PbYCuO3 in Cmcm, #63 by r2SCAN => calculated band gap 2.21 eV
NaTbO2 in I41/amd, +0.5% biaxial strain in the (001) plane by PET-OMat-S (machine-learned potential) => lowest optical phonon at the zone centre (negative if imaginary) 78.98 cm⁻¹
Ba5Bi2O2 in P4/mmm, #123 by r²SCAN+rVV10 => shear modulus 17 GPa, Young's modulus 46 GPa
hexagonal ZrO in P-62m, electrons by HSE06 + spin-orbit coupling => Seebeck coefficient at 600 K (doping 1e+18 per cm³) -23 μV/K, Seebeck coefficient at 600 K (doping 1e+19 per cm³) -33 μV/K, Seebeck coefficient at 600 K (doping 1e+20 per cm³) -49 μV/K
Mg2ZnO3 in P-3m1, #164, ion: Mn2+, site: Mg by a hybrid's calculation of manganese's light (HSE06 ΔSCF on r²SCAN+U's structure, scaled to measurement) => energy of Mn²⁺'s emission 1.69 eV
defect chalcopyrite ZnAl2Te4 by r²SCAN+rVV10 => electron effective mass 0.41 m_e
3R-NbS2 in R3m, #160, 3d core orbital of niobium, reference: niobium, in space group 229 by r2SCAN => binding energy from the valence band top 203.60 eV, binding energy shift 1.30 eV, initial state part of the shift 1.11 eV, screening part of the shift 0.19 eV
CaLuThB3N6 in P-1, #2 by r2SCAN => formation energy -1.56 eV/atom